Compound	Space group	measured	Theory	Computed energy gap [eV]
delafossite AgAlO2	R-3m	band gap = 3.2 eV (3-layer polytype, powder, diffuse reflectance)	r²SCAN0	3.88
tin sesquioxide	R-3	-	HSE06	3.24